r2SCAN meta-GGA predicts that cubic YRh2Sn in Fm-3m, No. 225 has a crystallographic density Dx of 9.50 g cm⁻³, an E_coh of 5.38 eV atom⁻¹ and a DOS at EF of 0.49 per eV per atom.
r2SCAN+rVV10 gives CrO(OH) in Pmn21 a maximum on-site magnetic moment of 2.37 μ_B, a μ0M of 0.00 T and an energy of the lowest non-ferromagnetic order relative to the ferromagnetic state of -16 meV per magnetic atom.
DFT (PBEsol) predicts that rhombohedral LaAlO3 in R-3c, No. 167 (at 4 GPa) has a frequency of the lowest Γ-point optical mode (negative values denote imaginary frequencies) of 28.93 cm⁻¹, an isotropic average of the lattice thermal conductivity tensor at room temperature of 8.784 W/m-K, a κ_lat ⊥ c at room temperature of 8.092 W/m-K, a lattice thermal conductivity κL along c at room temperature of 10.17 W/m-K and an isotopically pure lattice thermal conductivity κ_pure at room temperature, averaged over x, y and z of 8.793 W/m-K. In experiments on LaAlO3 (R-3c) at ambient pressure, the thermal conductivity is 0.32 W/(cm K) (single crystal, substrate at superconducting YBCO bolometer operating temperature) and the thermal conductivity is 9 W/(m K) (295 K).
r2SCAN with spin-orbit coupling gives rhombohedral Tl2Sn2Te3 in R-3m, No. 166 an E_inv (r2SCAN, negative for inverted bands) of 0.06 eV.